DFT results

HSE06 predicts that Ru3Ca2O8 (space group C2/m) has a computed Eg of 1.8 eV.
HSE06 gives TaO2 (space group I41/a) a computed Eg of 1.4 eV. Experimentally, TaO2 (P42/mnm) has a band gap of 0.3 eV (film, spectroscopic ellipsometry).